## BaSm2Te4 (Pnma, Z = 4, diffraction)
Measured results
volume of the unit cell: 1010 Å³, or 36.07 Å³ per atom